Simulation summary

At the DFT-r2SCAN level, HgAlF5 (space group Immm) shows a net magnetization of 0.00 Bohr magnetons per atom.

According to DFT-r2SCAN, Na2Zn2AsP (space group P4mm) has an E_f of -0.53 eV/atom.

According to PBE+D3(BJ)+SOC, NaKCl2 (space group R-3m) (on the lattice of NaAgCl2) has a calculated smallest direct gap of 5.589 eV.

At the DFT-HSE06 level, MgCuAs (space group Pnma) shows a volume per atom of 16.4 Å³/atom. Experiment gives MgCuAs (P4/nmm) a volume of 16.31 Å³/atom (diffraction).

According to DFT (LDA), Rb2UZrO6 (space group Fm-3m) has a static dielectric constant κ of 24.7.

At the rev-vdW-DF2 level, a sheet of C (space group R-3m) (1 layer) shows a cleavage energy Ecl of 0.35 J/m².

At the DFT-r2SCAN level, Nb2Ru (space group P-3m1) shows a density ρ of 9.71 g/cc, an energy of cohesion of 6.52 eV/atom and a N(EF) of 0.656 per eV per atom.

According to MACE-MPA-0 (machine-learned potential), Sc3AlN4 (space group C2/m) has a frequency of the lowest Γ-point optical mode (negative values denote imaginary frequencies) of 183.2 cm⁻¹.

At the PBE+D3 level, a two-dimensional (2D) nanosheet of romarchite (SnO) (1-layer) shows a cleavage energy Ecl of 0.40 J/m².

According to DFT-PBE, Fe6AlSi (space group P4/mmm) has a density ρ of 7.11 g/cc, a ΔE vs. competing phases of 1 meV/atom, an energy of cohesion of 4.94 eV/atom and a N(EF) of 0.71 per eV per atom.

At the DFT-r2SCAN level, Mg5ScAl7Si5N18 (space group P1) shows a highest piezoelectric coupling k² for thickness-shear vibration of 10.0 %, a largest thin-film transverse piezoelectric coefficient e31,f of 1.38 C/m² and a maximum energy harvesting figure of merit e31,f²/ε of 18.1 GPa.

According to HSEsol, Cs2RbSbBr6 (space group Fm-3m) has an E_f of -1.42 eV/atom.

At the PBE+rVV10L level, MgZnO2 (space group P-4m2) ((100) in-plane biaxial strain of -1%) shows a calculated smallest direct gap of 1.851 eV. As measured, MgZnO2 (alloy, P63mc) has a band gap of 4.5 eV (film).

According to DFT-r2SCAN, CaCu2F9 (space group P321) has a density ρ of 3.74 g/cc and an energy of cohesion of 3.58 eV/atom.

According to DFT-PBEsol, AgSn (space group P-3m1) (remark: doubtful) has an avg. Fermi velocity vF of 9.521 10⁵ m/s.

At the DFT-r2SCAN level, Rb2LiScSb2 (space group Ibam) shows a net magnetization of 0.00 Bohr magnetons per atom.